Simulation summary

FeB2 (space group Pmmn), on the lattice of RuB2 by PBEsol => lowest optical phonon at the zone centre (negative if imaginary) 169.4 cm⁻¹
Au$_2$CuPt (space group R3m, rhombohedral) by r2SCAN => mean interband ε2 from 800 to 2500 nm 34
ordered Rb$_{0.5}$K$_{0.5}$PbAs (space group P3m1, trigonal), Cs$_{\mathrm{Rb}}$, 1 in 4 by HSEsol => calculated widest gap near the Fermi level 0.623 eV, calculated gap between filled and empty levels 0.623 eV
(NH$_3$OH)C$_3$H$_2$O$_2$N$_9$ (space group P1, triclinic) by r²SCAN+rVV10 => electrons per atom (filled shells, N 2p) 3.1, band centre from the valence band top (filled shells, N 2p) -5.52 eV
HoB$_{12}$ (space group Fm$\bar{3}$m, cubic) by linear response in r²SCAN => electron-phonon coupling λ 0.29
Mn2FeInC (space group P4/mmm) by r2SCAN => log moment slope with log volume 0.74, hydrostatic bulk modulus 128 GPa
AgZnPO4 (space group I-4), -1.6% biaxial strain in the (001) plane by r²SCAN+D3(BJ) => volume 13.9 Å³/atom; vs measured: unstrained AgZnPO4 (P21/c): volume 14.08 Å³/atom (296 K, diffraction)
In$_3$Pd$_4$Ca (space group P4/mmm, tetragonal) by r2SCAN => field gradient Vzz (Ca) -0.11 ×10²¹ V/m², field gradient's asymmetry (Ca) 0.00, quadrupole coupling size (Ca) 0.109 MHz, highest NQR line (Ca) 0.023 MHz, field gradient Vzz (Pd) 1.98 ×10²¹ V/m², field gradient's asymmetry (Pd) 0.63
ordered KAu$_2$As$_{0.5}$P$_{0.5}$ (space group C2, monoclinic), 3 + 3 superlattice by PBEsol => formation energy -0.27 eV/atom
MnBa$_2$TeO$_6$ (space group Fm$\bar{3}$m, cubic) by vdW-DF2 (remark: not the ground state) => lowest optical phonon at the zone centre (negative if imaginary) 89.97 cm⁻¹
MgFe$_3$P$_3$O$_{12}$ (space group P1, triclinic) by r²SCAN+U => energy above hull 89 meV/atom, density 3.04 g/cm³
Pt$_8$Ge (space group I4/mmm, tetragonal), on the lattice of Ru8Ge by OFR2 => density of states within about 0.2 eV of the Fermi level 0.874 states/eV per atom
hexagonal InGaO3 (space group P63/mmc) by r2SCAN => energy above hull 0.0 meV/atom, cohesive energy 4.72 eV/atom, density 6.71 g/cm³
Ag2SnSe2S (space group Cmc21), S on Se's site, in the growth that favours it most by r²SCAN+rVV10 with HSE06 band edges => formation energy with Fermi level in mid gap 0.07 eV
AlIr$_6$Co (space group P4/mmm, tetragonal) by SOGGA (remark: doubtful: it includes the strain energy of another functional's geometry) => formation energy -0.19 eV/atom
TaLaO$_4$ (space group Cmc2$_1$, orthorhombic), Ti$_{\mathrm{Ta}}$ by r²SCAN with HSE06 band edges (remark: further charges may be stable; The perfect crystal gains by a distortion that a defect or a carrier set off in another calculation, so it is probably unstable at 0 K, and these numbers are for the undistorted form) => unpaired electrons (charge +3) 0.00, unpaired electrons (charge +1) 0.00, unpaired electrons (charge -1) 0.00, unpaired electrons (charge -2) 1